First-principles data

2H-tungsten(IV) selenide by DFT-LDA => volume 19.6 Å³/atom; vs measured: volume 20.15 Å³/atom (diffraction)
C4H12Mo5N2O16 [No. 15] by r2SCAN+U+rVV10 => volume 10.6 Å³/atom; vs measured: volume 10.93 Å³/atom (293 K, diffraction)
SrYMg4Co2 [No. 38] by HSE06 hybrid DFT (remark: doubtful: a missing or small moment may come from starting with too little spin, or none) => volume 21.9 Å³/atom
FrLaNb2O7 [No. 123] by r2SCAN meta-GGA => volume 15.9 Å³/atom
Si4Ge3Sn [No. 38], 1 GPa by PET-MAD-S 1.6 (machine-learned potential) => volume 22.5 Å³/atom
Na2Be2SbAs [P-3m1], 2 + 2 superlattice by r2SCAN+D3(BJ) => volume 20.3 Å³/atom
W2Mn3Si [No. 194] by r2SCAN meta-GGA => volume 12.7 Å³/atom
HfZn3 [No. 63] by r2SCAN meta-GGA => volume 15.7 Å³/atom
Sr3Bi2O4Te2 [No. 166] by r2SCAN+D3(BJ) => volume 21.7 Å³/atom
C28H32CdO9 [No. 5] by r2SCAN+rVV10 => volume 9.0 Å³/atom; vs measured: volume 9.73 Å³/atom (295 K, diffraction)
Rb2SrCaAsP [No. 6], SL with (m, n) = (2, 2) by r2SCAN meta-GGA => volume 36.3 Å³/atom
MgHgZn2Te4 [No. 156], biaxially strained by -2% in the (0001) plane by PBE0 => volume 30.8 Å³/atom
CuNb2S5O [No. 1], +1.5% strain applied along the [010] axis by r2SCAN meta-GGA => volume 21.5 Å³/atom
NiMnFeO4 [No. 74] by r2SCAN meta-GGA => volume 10.2 Å³/atom
AgF (argentous fluoride) [No. 187] by r2SCAN meta-GGA => volume 14.2 Å³/atom; vs measured: AgF (Fm-3m): volume 14.89 Å³/atom (diffraction)
LiNb2Se4 [No. 164] by r2SCAN+rVV10 => volume 19.7 Å³/atom
Ba3PtN [No. 221] by optB88-vdW => volume 31.6 Å³/atom
MnF4 (manganese(IV) fluoride) [No. 64] by r2SCAN+U+rVV10 => volume 11.2 Å³/atom
CsAuMgTe2 [No. 67] by HSE06 hybrid DFT => volume 37.0 Å³/atom
MgCu2Ga [No. 194] by r2SCAN meta-GGA => volume 14.7 Å³/atom
Sc8As3Te4S [No. 166] by r2SCAN meta-GGA => volume 22.5 Å³/atom
Co2NiSi3P6 [No. 5] by r2SCAN meta-GGA => volume 16.5 Å³/atom
AgInGa4Te4Se4 [P-42m] by r2SCAN+D4 => volume 28.3 Å³/atom
NbRu3Al2 [No. 65] by HSE06 hybrid DFT => volume 14.0 Å³/atom
ZnWF6 [No. 148] by DFT (PBEsol) => volume 13.3 Å³/atom
Sr2Co2GaC [Immm] by r2SCAN meta-GGA => volume 20.0 Å³/atom
Au3TaSe4 [No. 215] by SCAN => volume 26.7 Å³/atom
CaPdP [No. 26] by PET-OMat-S (machine-learned potential) => volume 20.2 Å³/atom
Ta2Pd [No. 129] by MACE-MPA-0 (machine-learned potential) => volume 17.0 Å³/atom
NbMoCu3Al3 [No. 25], -2.4% strain applied along the [001] axis by r2SCAN meta-GGA => volume 14.1 Å³/atom
K3NaU2Se6 [No. 12] by r2SCAN+rVV10 => volume 29.3 Å³/atom
SrCaPb2Te4 [P2/m] by r2SCAN meta-GGA => volume 35.3 Å³/atom